Q: What does r2SCAN+rVV10 give for monoclinic SeI2Cl6 [C2/c]?
A: The V_zz at the Se nucleus is -12.5 ×10²¹ V/m², the EFG asymmetry (Se) is 0.76, the V_zz at the I nucleus is 188 ×10²¹ V/m², the EFG asymmetry (I) is 0.05, the absolute value of eQV_zz/h at the iodine nucleus is 3119 MHz and the highest nuclear quadrupole resonance frequency of iodine is 935 MHz.

Task: estimate the r²SCAN result for monoclinic Sr3Zn2P4 [C2/m].
Answer: 11 component of the elastic stiffness tensor in Voigt notation 121 GPa, 12 component of the elastic stiffness tensor in Voigt notation 28.8 GPa, 13 component of the elastic stiffness tensor in Voigt notation 25.2 GPa, 22 component of the elastic stiffness tensor in Voigt notation 109 GPa, 23 component of the elastic stiffness tensor in Voigt notation 40.6 GPa and 33 component of the elastic stiffness tensor in Voigt notation 107 GPa

Task: estimate the r2SCAN+rVV10 result for orthorhombic K2SnBi [Pbcm].
Answer: ω_p 2.17 eV, Fermi-surface rms average of v_F 5.90 ×10⁵ m/s, ρ_0λ product 82.1 ×10⁻¹⁶ Ω m², minimum plasma frequency 0.59 eV, largest intraband plasma frequency 3.65 eV and ρλ along the most favorable axis 32.9 ×10⁻¹⁶ Ω m²

Q: What does r²SCAN give for monoclinic Li2B2Se5 [C2/c]?
A: The formation energy per atom is -0.61 eV/atom.

Task: estimate the r²SCAN result for rocksalt yttrium arsenide [Fm-3m].
Answer: median phonon energy weighted by contribution to the resistivity at 77 K 22 meV

Task: estimate the ensemble Monte Carlo (on r2SCAN's valleys corrected by HSE06) result for hexagonal KCuTe [P63/mmc] (bands: hse06, direction: fastest, kelvin: 300, field: 100, length: 50).
Answer: mean electron velocity over the first 50 nm of travel (E = 100 kV/cm) 2.74 10⁷ cm/s and longitudinal electron mobility (∥ E, Monte Carlo) 700 cm2/V·s

Task: estimate the GGA-PBEsol result for NaCd2GaSeS3 [Cm].
Answer: longitudinal wave speed c_L in a polycrystal 4.005 km s⁻¹, polycrystalline transverse sound velocity 1.861 km s⁻¹ and Debye temperature Θ_D from the average sound velocity 214.6 K

Q: What does r²SCAN give for BaRh4B4 [P42/n]?
A: The worst-axis resistivity scaling figure of merit ρ_0 × λ is 30.3 ×10⁻¹⁶ Ω m².

Task: estimate the r²SCAN result for FePd2Au [P4/mmm].
Answer: V_zz at the Fe nucleus 6.52 ×10²¹ V/m², EFG asymmetry (Fe) 0.38, V_zz at the Pd nucleus -5.97 ×10²¹ V/m², EFG asymmetry (Pd) 0.56, absolute value of eQV_zz/h at the palladium nucleus 95.2 MHz and highest nuclear quadrupole resonance frequency of palladium 27.1 MHz

Task: estimate the r²SCAN result for orthorhombic BaCrO4 (barium chromate) [Pnma].
Answer: mean atomic volume 15.4 A^3/atom
As measured, it has a volume of 15.38 Å³/atom (diffraction).

Q: What does r2SCAN+U give for LaMoO4 [I41/a]?
A: The V_zz at the La nucleus is -1.65 ×10²¹ V/m², the EFG asymmetry (La) is 0.00, the absolute value of eQV_zz/h at the lanthanum nucleus is 8.21 MHz, the highest nuclear quadrupole resonance frequency of lanthanum is 1.76 MHz, the V_zz at the Mo nucleus is -3.91 ×10²¹ V/m² and the EFG asymmetry (Mo) is 0.00.

Q: What does r2SCAN+D3(BJ)-ATM give for hexagonal WV3C4 [P-6m2]?
A: The mean atomic volume is 9.5 A^3/atom.

Q: What does r2SCAN with HSE06 band edges give for the point defect Ni_Mg in tetragonal Ag2MgSiS4 [I-4] (remark: further charges may be stable)?
A: The emission bandwidth at 300 K for hole capture by a center of charge -1 is 0.28 eV.

Task: estimate the HSE result for Ag3Mn2Cl8 [C2/m].
Answer: computed energy gap for one spin direction 4.59 eV

Task: estimate the r²SCAN result for rhombohedral Li2PaUO6 [R-3].
Answer: local magnetic moment on U 0.90 μB

Q: What does r²SCAN give for tetragonal TiCuIn2 [P4/mmm]?
A: The ε′(633 nm) is 8.4 and the imaginary part of the dielectric constant at a wavelength of 633 nm is 18.

Task: estimate the r2SCAN+rVV10 with HSE06 band edges result for rhombohedral Ca2AsI(0001)/trigonal CaMg2As2(0001).
Answer: valence-band offset (Ca2AsI minus CaMg2As2) -1.67 eV and conduction-band offset (Ca2AsI minus CaMg2As2) -1.41 eV

Q: What does r2SCAN+rVV10 give for triclinic C5H8NO8PSr2 [P-1]?
A: The single-layer thickness (outermost atoms, center to center) is 10.43 Å, the interlayer d-spacing of the bulk is 10.92 Å and the shortest distance between atoms in adjacent layers is 1.80 Å.

Task: estimate the r²SCAN result for orthorhombic La2GaGe3 [Fmmm].
Answer: ε′(633 nm) -6.5 and imaginary part of the dielectric constant at a wavelength of 633 nm 16

Q: What does HSE06 with spin–orbit coupling give for a Ge/Si0.5Ge0.375Sn0.125 heterostructure, strained to Ge (001)?
A: The conduction-band offset (Si0.5Ge0.375Sn0.125 minus Ge) is -0.156 eV, the valence-band offset (Ge minus Si0.5Ge0.375Sn0.125) is 0.253 eV, the computed E_g(Ge) is 0.716 eV and the computed E_g(Si0.5Ge0.375Sn0.125) is 0.813 eV.

Task: estimate the r²SCAN result for monoclinic Pb2MnWO6 (lead manganese tungstate) [P21/c] (remark: not the ground state).
Answer: mean atomic volume 13.2 A^3/atom

Q: What does r2SCAN+rVV10 with HSE06 band edges give for rhombohedral Ga3PO7(11-20)/hexagonal LiO(10-12)?
A: The valence-band offset (Ga3PO7 minus LiO) is -1.74 eV and the conduction-band offset (Ga3PO7 minus LiO) is -0.63 eV.

Task: estimate the r²SCAN result for orthorhombic KYP2O7 (potassium yttrium pyrophosphate) [Cmcm].
Answer: m_e* (DOS) 0.52 m0, 300 K effective density of conduction-band states N_C 9.4e+18 cm^-3, energy difference between the first and second conduction bands 0.76 eV, hole effective mass 3.5 m0, hole density-of-states effective mass 4.1 m0 and effective density of states at the valence band edge at 300 K 2.1e+20 cm^-3

Task: estimate the r2SCAN+U result for trigonal Al4Cr2O9 [P-3c1] (at T = 300 K).
Answer: 3rd-order/2nd-order force ratio in percent for thermal displacements with classical statistics 11, percentage share of four-phonon interactions in the scattering of heat-conducting phonons 2 and percentage of κ_lat carried by phonon coherences 3

Task: estimate the r²SCAN result for cubic BaPtGa [P213].
Answer: ε″ (interband, 0.5 eV) 32, ε″ (interband, 0.75 eV) 18, ε″ (interband, 1 eV) 12, ε″ (interband, 1.25 eV) 12, ε″ (interband, 1.5 eV) 13 and ε″ (interband, 2 eV) 12

Task: estimate the LDA result for tetragonal NpPSe [P4/nmm].
Answer: formation energy per atom -0.80 eV/atom

Q: What does mBEEF give for CsRbMg2Bi2 [P4mm]?
A: The average electron effective mass is 0.11 m0.

Q: What does r²SCAN give for rhombohedral BaCa2(PO4)2 [R-3]?
A: The 11 component of the elastic stiffness tensor in Voigt notation is 143 GPa, the 12 component of the elastic stiffness tensor in Voigt notation is 68.5 GPa, the 13 component of the elastic stiffness tensor in Voigt notation is 58.1 GPa, the 33 component of the elastic stiffness tensor in Voigt notation is 140 GPa, the 44 component of the elastic stiffness tensor in Voigt notation is 44.7 GPa and the 14 component of the elastic stiffness tensor in Voigt notation is -25.9 GPa.

Q: What does the study of a defect (r2SCAN, against HSE06's band edges, with one trapped carrier's self-interaction removed) give for the point defect Ti_Si in cubic perovskite strontium metasilicate?
A: The ΔE_f of the defect at midgap under optimal growth conditions for its formation is -1.25 eV.

Q: What does r²SCAN give for stumpflite (PtSb)?
A: The upper limit of the phonon spectrum is 194 cm^-1, the average phonon frequency is 106 cm^-1, the Debye temperature from the mean phonon frequency is 203 K, the largest phonon DOS gap is 0 cm^-1, the zero-point energy is 19.6 meV atom⁻¹ and the specific heat at constant volume at 298 K is 0.154 J g⁻¹ K⁻¹.

Task: estimate the r2SCAN with HSE06 band edges result for the point defect Nd_Ca in orthorhombic Ca2PdO4 [Pbam] (remark: further charges may be stable).
Answer: zero-phonon energy for hole capture at a centre of charge 0 1.70 eV, relaxation energy for hole capture in charge state 0 0.66 eV, mean energy of the phonons coupled to hole capture by a centre of charge 0 47 meV, lower bound on the Huang–Rhys factor S for hole capture in charge state 0 13.9, ΔE_b (classical, nonradiative hole capture, q = 0) 0.41 eV and peak emission energy E_em for hole capture at charge 0 (if radiative) 1.04 eV

Task: estimate the r²SCAN result for orthorhombic Cr2RhIr [Pmm2].
Answer: relative change in magnetic moment per unit volumetric strain, (dM/M)/(dV/V) 1.76 and bulk modulus (K) 202 GPa